Values from experiment

composition	band gap (measured) [eV]
BaSnS2 (P21/c, powder, monoclinic, UV-vis-NIR diffuse reflectance)	2.4
CsAgPSe3 (P21/c, powder, diffuse reflectance, 295 K)	2.55